DFT results

At the r²SCAN level, YThB2N2 in Amm2, No. 38 shows a formation energy of -1.38 eV/atom.

At the r²SCAN level, Fe2CuGe in F-43m, No. 216 shows a largest atomic moment of 2.82 μB, a magnetisation of 0.00 T, a size of the spin polarisation at Fermi level of 0.0 % and a lead of parallel spins over the best other order of -13.6 meV per magnetic atom.

At the r²SCAN level, B2 FeRh in Pm-3m shows a bulk modulus of 216 GPa.

At the r²SCAN+rVV10 with independent particles and HSE06's gap, where absorption reaches 1 per μm level, ZnP3S3 in P-1, No. 2 (remark: by direct transitions alone, 0.05 eV above the indirect gap) shows a photon energy at which absorption reaches 1 per μm of 1.68 eV.

According to GGA-PBEsol, ordered Ga0.5Al0.5 in I4/mmm, No. 139 has a volume of 17.2 Å³/atom.

At the DFT-LDA level, rock-salt SrSe in Fm-3m shows a volume of 28.9 Å³/atom. In the lab, it shows a volume of 30.23 Å³/atom (diffraction).

According to r²SCAN, Pd5AgP in P4/mmm, No. 123 has a volume of 15.3 Å³/atom.

According to r²SCAN, silicon-doped BAs with a dopant concentration of 10^19 cm⁻³, annealed at 1000 °C after growth at 1600 °C, an anion share of 1 and a hydrogen partial pressure of 10^−1 bar has a log10 of the holes per cm³ of 19.00, an acceptor level of 0.0453 eV, a log10 of the compensating charge per cm³ of 15.74, a log10 of the solubility per cm³ of 20.28 and a supersaturation of -0.687 eV.

According to vdW-DF2, hexagonal potassium antimonide (remark: doubtful: the gap is so narrow that the bands may be inverted) has a hole mass (harmonic mean over directions) of 1.363 m_e.

At the r²SCAN level, Na2PdH4 in I4/mmm shows a Bader charge of H of -0.39 e.

At the r²SCAN level, TiRhAl2 in P3m1 (remark: doubtful) shows a phonon-limited resistivity at 300 K of 114.7 μΩ cm.

According to r²SCAN, YbMgIn in P-62m, No. 189 has a bulk modulus of 43 GPa.

At the r²SCAN level, Sc7Pt3 in P6_3mc, No. 186 shows a formation energy of -0.87 eV/atom.

At the r²SCAN level, Rb4SnO4 in P-1 shows a formation energy of -1.62 eV/atom.

According to r²SCAN, BC2N in R3m has a formation energy of -0.41 eV/atom.

At the HSE level, sodium perrhenate in Cmcm, No. 63 shows a calculated band gap of 5.91 eV.

At the r²SCAN+rVV10 level, RaBaBi in P4/nmm, No. 129 shows a net magnetic moment of 0.00 μB/atom.

According to Boltzmann equation in PET-OMAD, on a structure that the potential relaxed and DFT didn't, platinum triiodide in C2/c, No. 15 (temperature: 300) has a mean lattice thermal conductivity at 300 K by the Boltzmann equation in a learned potential of 0.30 W/(m K), a lattice thermal conductivity in its best direction at 300 K by the Boltzmann equation in a learned potential of 0.47 W/(m K), a lattice thermal conductivity in its worst direction at 300 K by the Boltzmann equation in a learned potential of 0.19 W/(m K), a ratio of the best direction's lattice thermal conductivity to the worst's at 300 K by the Boltzmann equation in a learned potential of 2.49, a mean lattice thermal conductivity with one isotope of each element at 300 K by the Boltzmann equation in a learned potential of 0.30 W/(m K) and a mean width of the phonons, as a share of their frequency, at 300 K by the Boltzmann equation in a learned potential of 5.1 %.

At the r²SCAN level, ThZn2Al2 in I4/mmm shows a density of 7.30 g/cm³, an energy above competing phases of -63 meV/atom, a cohesive energy of 3.65 eV/atom and a states at Fermi level of 0.30 per eV per atom.

According to GGA-PBE, YAc3(110) surface in Pm-3m, No. 221 has a work function of 2.92 eV.

According to r²SCAN+U, NaCoPdF6 in R3, No. 146 has a density of 4.35 g/cm³.

According to r²SCAN+U, KMnVO4 in I-4, No. 82 has a density of 2.65 g/cm³.

According to r²SCAN, the (331) surface of Au2ZrAl in Fm-3m has a surface energy of 1.29 J/m2.

At the DFT-LDA level, a thin (110)-oriented layer of CoTi (about 8 Å thick, with Ga for the outermost Ti) shows a net magnetic moment of 0.00 μB/atom.